Simulation summary

formula & space group & case & method & volume [Å^3/atom] & experimental value \\
\hline
NaAg$_4$Cl$_5$ & I4/mmm, no. 139 & +0.75% uniaxial strain along [001] & PBEsol & 21 & - \\
NaTlPuCl$_6$ & P-31c, no. 163 & - & r2SCAN+U & 32 & - \\
CsCuC$_2$ & P4$_2$/mmc, no. 131 & -0.75% uniaxial strain along [110] & PET-OMAD-S (machine-learned potential) & 27 & - \\
Li & Fm-3m, no. 225 & - & r2SCAN & 21 & volume 21.35 Å³/atom (diffraction) \\